Calculated properties

Within DFT-r2SCAN, W2RuIr [Pmma] is found to have a shortest W–Ru distance of 2.73 angstrom and a shortest W–Ir distance of 2.75 angstrom.
Within HSE06+D3, Rb2AgPS4 [P-1] is found to have a calculated band-gap energy of 3.49 eV. Experimentally, Rb2AgPS4 (P-1) has a band gap of 2.6 eV (298 K, diffuse reflectance).
Nb12Al3Sn [Pmmm] was studied in DFT-r2SCAN, where its Sn 5p PDOS per atom integrated over occupied states equals 2.8 and its band center ε_5p − EF of occupied Sn states equals -3.22 eV.
Within r2SCAN+rVV10 with HSE06 band edges, chlorine incorporated on the sulfur sublattice in P2S7 [P21/c] (4e (0.45, 0.1, 0.62)) is found to have a zero-phonon line for hole capture in charge state 0 of 1.64 eV, a Franck-Condon shift dFC for capture of a hole by a center of charge 0 of 1.19 eV, a mean energy of the phonons coupled to hole capture by a centre of charge 0 of 21 meV, a lower-bound estimate of the Huang–Rhys parameter S for hole trapping in charge state 0 of 56.9 and a classical activation barrier to radiationless hole capture at a centre of charge 0 of 0.04 eV.
Y2CuIn8 [P4/mmm] was studied in DFT-r2SCAN, where its hyperbolic bandwidth equals 0.00 eV and its mean interband ε″ (800–2500 nm) equals 53.
szomolnokite (FeSO4·H2O) [C2/c] was studied in DFT (LDA), where its formation enthalpy equals -1.42 eV per atom. In the lab, it shows a formation enthalpy of -1243 kJ/mol for FeH2SO5 (298.15 K, compiled experimental value).
Within DFT-r2SCAN, CdPt2Al [P4/mmm] is found to have a single-crystal elastic constant C13 of 146.6 GPa, a single-crystal elastic constant C33 of 225.5 GPa, a single-crystal elastic constant C44 of 54.28 GPa, a ν (Hill average) of 0.363, a longitudinal sound speed in the polycrystalline material of 4.158 km s⁻¹ and a vt (polycrystal) of 1.928 km s⁻¹.
Na2GeP2 [Ibam] was studied in r2SCAN shifted to the HSE06 gap, where its index of refraction along a at a wavelength of 589 nm equals 2.87, its refractive index along the b axis at 589 nm equals 2.84 and its refractive index along the c axis at 589 nm equals 3.28.